Calculations on MgZr2Pt (P4mm) with HSE (remark: doubtful: it includes the strain energy of another functional's geometry) yield a formation energy of -0.60 eV/atom. With r²SCAN, we obtain for dichromium carbide (#164) a formation energy of 0.08 eV/atom. Calculations on Ra2GaGeN (P21/m) with r2SCAN+rVV10 yield a formation energy of -0.64 eV/atom. Calculations on Ca2V2O7 (C2/m) with optB88-vdW (remark: doubtful: it includes the strain energy of another functional's geometry) yield a formation energy of -3.16 eV/atom. In the lab, Ca2V2O7 (P-1) shows a formation enthalpy of -2.905 eV/atom (298 K, Kubaschewski's thermochemical tables). Calculations on RbCl4F (#15) with r2SCAN+rVV10 yield a formation energy of -1.10 eV/atom. Calculations on ordered Ta0.5Nb0.5SnS2Se2 (#2) with HSE06+D3(BJ) yield a formation energy of -0.73 eV/atom. Calculations on PtAu2O5 (#65) with r²SCAN yield a formation energy of -0.24 eV/atom. With r2SCAN+rVV10, we obtain for HfSnMoTe6 (#2) a formation energy of -0.43 eV/atom.